First-principles data

With PBEsol, we obtain for MgBe2N2 (space group P-3m1) (-0.5% [0001] uniaxial strain) a cell volume per atom of 7.6 Å^3/atom. In experiments on unstrained MgBe2N2 (P-3m1), the volume is 7.70 Å³/atom (diffraction).

Calculations on Ce2(CN2)N2 (space group P-3m1) with r2SCAN+rVV10 yield a cell volume per atom of 15.0 Å^3/atom.